First-principles data

When chalcopyrite ZnGeSb₂(101) surface (top layer half a plane of Sb, then Zn, Sb and Ge, from the bulk band edges) is calculated with HSE06, the CBM depth below vacuum is 3.70 eV.
When Ge(100) surface (top layer Ge, then Ge, from the bulk band edges) is calculated with r2SCAN, the CBM depth below vacuum is 4.21 eV. In experiments on Ge (cubic, Fd-3m), the surface electron affinity is 4.13 eV.
We ran LDA on wurtzite CdTe(101̄0) surface [No. 186] (d_slab = 11.9 Å) and found that its CBM depth below vacuum is 4.27 eV. In experiments on CdTe (F-43m), the surface electron affinity is 4.28 eV.
When a neutral oxygen-site vacancy (VO) in a sheet of ScOBr (24-atom host supercell) is calculated with TASK, the CBM depth below vacuum is 3.51 eV.
We ran HSE06 on Au₂O₃(101) surface [No. 43] (top layer AuO, then O, from the bulk band edges) and found that its CBM depth below vacuum is 4.56 eV.
We ran HSE06 on YAgW₂O₈(111̄) surface [No. 12] (top layer half a plane of O, then half a plane of O and Ag, from the bulk band edges) and found that its CBM depth below vacuum is 4.08 eV.
We ran r2SCAN on LiRaFeF₆(112̄0) surface [No. 149] (d_slab = 8.0 Å) and found that its CBM depth below vacuum is 4.86 eV.
When ordered Cd₀.₂Zn₀.₈Se(100) surface [No. 119] (top layer CdZn₄Se₅, then CdZn₄Se₅, from the bulk band edges) is calculated with HSE06, the CBM depth below vacuum is 4.14 eV.
When cristobalite-type GeO₂(100) surface [No. 92] (d_slab = 5.0 Å) is calculated with PBEsol, the CBM depth below vacuum is 4.85 eV.
We ran HSE06 on Cu₄TiSe₄(112) surface [No. 121] (top layer 4 Cu, then 4 Se, from the bulk band edges) and found that its CBM depth below vacuum is 3.72 eV.
We ran HSE06 on SrPdWO₆(112̄2) surface [No. 149] (top layer half a plane of O, then O, half a plane of O and SrPdW, from the bulk band edges) and found that its CBM depth below vacuum is 4.90 eV.
When the (011) surface of orthorhombic-I ZrO2 [Pbca] (ending in Zr over 2 O, from the bulk band edges) is calculated with HSE06, the CBM depth below vacuum is 2.06 eV. Experiment gives ZrO2 (phase not stated) a surface electron affinity of 2.07 eV.
When BaTeF₆(010) surface [No. 43] (top layer F, then F, from the bulk band edges) is calculated with r2SCAN, the CBM depth below vacuum is 2.74 eV.
We ran mTASK on a 2D slab of Te₂Se (2L, θ = 180°, Te atop Te) (remark: doubtful) and found that its CBM depth below vacuum is 4.94 eV.
When Mg₂Ti₃O₈(311̄) surface [No. 12] (top layer O, then O and TiO, from the bulk band edges) is calculated with r2SCAN, the CBM depth below vacuum is 4.33 eV.
We ran r2SCAN on Ag₃SbF₁₂(001) surface [No. 2] (top layer half a plane of F, then F and 2 F, from the bulk band edges) and found that its CBM depth below vacuum is 8.73 eV.
We ran HSE06 on LaNiBi(100) surface [No. 216] (top layer half a plane of Ni, then LaBi, from the bulk band edges) and found that its CBM depth below vacuum is 3.12 eV.
When tetragonal BaTiO₃(100) surface [No. 99] (top layer BaO, then TiO₂, from the bulk band edges) is calculated with r2SCAN, the CBM depth below vacuum is 0.65 eV. Measurements on BaTiO3 (P4mm) find a surface electron affinity of 3.82 eV.
We ran HSE06 on α-Ag₃VO₄(312̄) surface (top layer O, then 2 O, from the bulk band edges) and found that its CBM depth below vacuum is 4.09 eV.
We ran r2SCAN+U on the (10-1) surface of Y2FeCrO6 [P21/c] (ending in 2 O over O, from the bulk band edges) and found that its CBM depth below vacuum is 3.29 eV.
We ran r2SCAN+rVV10 on Zn₂OS(110) surface [No. 122] (d_slab = 5.2 Å) and found that its CBM depth below vacuum is 3.89 eV.
We ran r2SCAN on Sr₂YTaO₆(001) surface [No. 87] (top layer O, then 2 Sr, from the bulk band edges) and found that its CBM depth below vacuum is 0.19 eV.
We ran r2SCAN on wurtz-kesterite Ag₂ZnSiS₄(010) surface (top layer S, then AgZnS, from the bulk band edges) and found that its CBM depth below vacuum is 3.93 eV.
We ran r2SCAN+U on La₃VO₅(OH)₃(121̄) surface [No. 11] (top layer H (out of VOH), then O, H, O₂H, O, VO (out of VOH) and La, from the bulk band edges) and found that its CBM depth below vacuum is 1.87 eV.
We ran HSE06 on CdAs₂(100) surface [No. 98] (top layer 2 As, then As, from the bulk band edges) and found that its CBM depth below vacuum is 4.59 eV.
When Cs₂Ni₃S₄(110) surface [No. 69] (d_slab = 10.1 Å) is calculated with r2SCAN, the CBM depth below vacuum is 3.50 eV.
When the (11-1) surface of AsS2 [P21] (ending in S over AsS, from the bulk band edges) is calculated with HSE06, the CBM depth below vacuum is 3.92 eV.
When ordered Mg₀.₅Zn₀.₅Te(112̄0) surface [No. 160] (top layer MgZnTe₂, then MgZnTe₂, from the bulk band edges) is calculated with HSE06, the CBM depth below vacuum is 3.60 eV.
When the (210) surface of antiperovskite Ca3SnO [Pm-3m] (ending in half a plane of CaSn over Ca2O, from the bulk band edges) is calculated with r2SCAN, the CBM depth below vacuum is 2.76 eV.
When the (311) surface of rock-salt ZnO [Fm-3m] (ending in half a plane of O over Zn, from the bulk band edges) is calculated with HSE06, the CBM depth below vacuum is 3.98 eV. Experimentally, ZnO (P63mc) has a surface electron affinity of 4.35 eV (approximate).
We ran r2SCAN+D3(BJ) on a 2D slab of TaOI₂ [No. 12] (2L) and found that its CBM depth below vacuum is 4.06 eV.
When chalcopyrite CuGaTe₂(001) surface (top layer half a plane of Te, then CuGa, from the bulk band edges) is calculated with r2SCAN+rVV10, the CBM depth below vacuum is 3.68 eV.